DFT results

Within r2SCAN+SOC, a neutral Zr vacancy defect (next to 3 C and 3 N) in Zr3NbC2N2 (R-3m, no. 166) (32-atom cell, from the pure elements) is found to have a formation energy of 4.63 eV.
the TlBiS2(0001)/hexagonal MoTe2(0001) interface was studied in r2SCAN+rVV10, where its work of separation equals 0.206 J/m², its shortest distance across equals 3.54 Å and its interface dipole equals -0.00549 eV.
MgCd2Te3 (Cc, no. 9) was studied in DFT (LDA), where its hole mass (harmonic mean over directions) equals 0.223 m_e.
BaNi2Fe2N4 (C2/c) was studied in DFT-r2SCAN, where its volume equals 14.2 Å³/atom.
Within DFT-r2SCAN, Ag2MnSb2S6 (C2/m) is found to have a vibrational free energy (50 K) of 27 meV/atom, a vibrational free energy (100 K) of 22 meV/atom, a vibrational free energy (298 K) of -33 meV/atom, a vibrational free energy (600 K) of -178 meV/atom and a vibrational free energy (1000 K) of -429 meV/atom.
Cs2HfF6 (P-3m1) was studied in DFT-r2SCAN, where its electron effective mass equals 0.94 m_e.
V5Re4S (Cmcm, no. 63) was studied in DFT-r2SCAN, where its formation energy equals -0.49 eV/atom.
Cs2Rb2I3Br (Cm) was studied in DFT-r2SCAN, where its formation energy equals -1.90 eV/atom.
CsNiO2 (Fd-3m) was studied in r2SCAN+U, where its shear modulus equals 25 GPa and its Young's modulus equals 68 GPa.
Within HSE06 + spin-orbit coupling, holes in BaZnTiSe4 (P4/nbm) is found to have a highest power factor over relaxation time (300 K) of 8.2 ×10¹⁰ W/(m K² s), a highest power factor over relaxation time (600 K) of 18 ×10¹⁰ W/(m K² s) and a highest power factor over relaxation time (900 K) of 23 ×10¹⁰ W/(m K² s).
the BAs(110)/Y3Al5O12(110) interface was studied in r2SCAN+rVV10, where its shortest distance across equals 1.41 Å.
Within DFT-r2SCAN, V7Au (Pm-3, no. 200) is found to have a colour CIELAB (L*) of 82, a colour CIELAB (a*) of 3, a colour CIELAB (b*) of 4 and a colour CIELAB (C*) of 4.
InAl4AsSb4 (R3m, no. 160) (-1.5% uniaxial strain along [11-20]) was studied in HSE03, where its calculated smallest direct gap equals 0.312 eV.
Within DFT-r2SCAN, Sc3Sn (I4/mmm, no. 139) is found to have a magnetisation of 0.12 T and a spin polarisation at Fermi level of 71 %.
Within r2SCAN+U+rVV10, K2CdMnCl6 (Fm-3m, no. 225) is found to have an energy above hull of 48 meV/atom and a density of 2.91 g/cm³.
Within r2SCAN+rVV10, Ba3LaYS6 (R-3c, no. 167) (at 600 K) is found to have a frequency below which heat is carried in 100 nm grains (50%) of 44 cm-1 and a frequency below which heat is carried in 100 nm grains (90%) of 158 cm-1.
Within DFT-r2SCAN, Nb2SnC MAX phase (P63/mmc) is found to have a bulk modulus of 170 GPa. Measurements on it find a bulk modulus of 180 GPa (211 MAX phase, hexagonal, powder, 300 K, high-pressure synchrotron XRD in DAC).
Within DFT-r2SCAN, Cs2CdFe(CN)6 (Fm-3m, no. 225) is found to have a shear modulus of 11 GPa and a Young's modulus of 32 GPa.
Within DFT-r2SCAN, SrMg (Pm-3m, no. 221) is found to have an elastic constant (C11) of 27.6 GPa, an elastic constant (C12) of 17.0 GPa and an elastic constant (C44) of 20.9 GPa.
Within DFT-r2SCAN, BaYMnS4 (P-1, no. 2) is found to have a bulk modulus of 40 GPa.
Within PBEsol+U, MnSnF6 (P-1) is found to have a magnetic moment of 0.00 μB/atom.
Within DFT-r2SCAN, TiMnCu4In2 (P4/mmm) is found to have an electrons per atom (filled shells, Ti 3d) of 3.0, a band centre from the Fermi level (filled shells, Ti 3d) of -1.82 eV, an electrons per atom (filled shells, Mn 3d) of 5.6, a band centre from the Fermi level (filled shells, Mn 3d) of -3.32 eV, an electrons per atom (filled shells, Cu 3d) of 9.7 and a band centre from the Fermi level (filled shells, Cu 3d) of -3.53 eV.
Within r2SCAN+rVV10 with HSE06 band edges, the Pr self-interstitial in Rb3Pr3P4S16 (P-1, no. 2) (remark: further charges may be stable; 4f levels left out) is found to have a transition level above valence band (-1/-3) of 3.06 eV and a transition level below conduction band (-1/-3) of 0.21 eV.
A substitutional N impurity at the S site in Ag2SnGeS4 (Pmn2_1, no. 31) (site 2a at 0 0.66 0.61, in the growth that favours it most) was studied in r2SCAN with HSE06 band edges, where its formation energy with Fermi level in mid gap equals 2.24 eV.